Calculated properties

At the PBEsol level, δ-AuSn shows a V/N of 23 Å³ per atom. Experiment gives it a volume of 22.35 Å³/atom (diffraction).
According to r2SCAN+rVV10, NH4(C2HO4)(C2H2O4)·2H2O (space group P-1, no. 2) has a V/N of 8 Å³ per atom. In the lab, it shows a volume of 9.01 Å³/atom (298 K, diffraction).
According to PBEsol, alpha-MnAs (space group P63/mmc) has a V/N of 15 Å³ per atom. When MnAs (Pnma) is measured, the volume is 16.73 Å³/atom (diffraction).
According to rMS-RPBEl, GeSiC (space group Imm2) has a V/N of 14 Å³ per atom.
At the r2SCAN+rVV10 level, CdI2-type MgI2 shows a V/N of 34 Å³ per atom. As measured, it has a volume of 34.18 Å³/atom (150 K, diffraction).
At the LDA level, millerite (NiS) (space group R3m, no. 160) shows a V/N of 13 Å³ per atom. Experimentally, it has a volume of 13.96 Å³/atom (diffraction).
At the PET-OMat-S (machine-learned potential) level, BeCdZn2S4 (space group I-42m, no. 121) shows a V/N of 20 Å³ per atom.
According to r2SCAN+rVV10, Ag8Hg16In7MoSe32 (space group P1, no. 1) has a V/N of 28 Å³ per atom.
According to PET-OMat-S (machine-learned potential), TiIrCu4 (space group F-43m, no. 216) has a V/N of 13 Å³ per atom.
At the r2SCAN+U level, Cs4NpF10 (space group I4/m) shows a V/N of 24 Å³ per atom.
According to r2SCAN, Ti2IrPtNi2Zn2 (space group P-4m2) has a V/N of 14 Å³ per atom.
At the r2SCAN level, a random solid solution of Cu2.667Ag0.333PSe4 (space group Pmn2_1, no. 31) shows a V/N of 21 Å³ per atom.
According to r2SCAN+rVV10, Sr2IrAl (space group R3m, no. 160) has a V/N of 33 Å³ per atom.
At the r2SCAN level, YAl2Si2 (space group P-3m1, no. 164) shows a V/N of 20 Å³ per atom. In experiments on it, the volume is 20.06 Å³/atom (diffraction).
At the PBEsol level, MgIrRhAl (space group F-43m, no. 216) ((001)-plane biaxial strain: +1%) shows a V/N of 14 Å³ per atom.
At the r2SCAN level, Ti2Pd2GaBi (space group I-42d, no. 122) shows a V/N of 19 Å³ per atom.
According to r2SCAN+rVV10, PbMgIn2Br6 (space group R3, no. 146) has a V/N of 33 Å³ per atom.
According to r2SCAN+rVV10, Eu2SAt2 (space group R-3m, no. 166) has a V/N of 36 Å³ per atom.
At the vdW-DF2 level, alpha-ThSi2-type LaSi2 shows a V/N of 24 Å³ per atom.
According to r2SCAN+rVV10, CaGa2Sb2 (space group P6_3/mmc, no. 194) has a V/N of 28 Å³ per atom.
At the r2SCAN+U level, Mg8ZnMo15O32 (space group Cm) shows a V/N of 12 Å³ per atom.
According to PBEsol, SbAuF6 (space group Immm) has a V/N of 20 Å³ per atom.
At the r2SCAN level, Rb6Ba2CaI12 (space group R-3, no. 148) shows a V/N of 48 Å³ per atom.
At the HSEsol level, Be8Si8BiSb15 (space group C2, no. 5) shows a V/N of 24 Å³ per atom.